In the lab, HfN (Fm-3m) shows a volume of 11.53 Å³/atom (diffraction). With PET-OMat-S (machine-learned potential), we obtain for HfN [P63/mmc] a mean atomic volume of 11.7 Å³/atom.
With GGA-PBE, we obtain for CoWOF6 [Cm] a magnetic moment per atom of 0.00 μB/atom.
With r2SCAN+rVV10, we obtain for Pb2OF2 [P42/mcm] a magnetic moment per atom of 0.00 μB/atom.
Calculations on RbWF4 [P4/mbm] with r2SCAN meta-GGA yield a formation enthalpy of -2.50 eV/atom.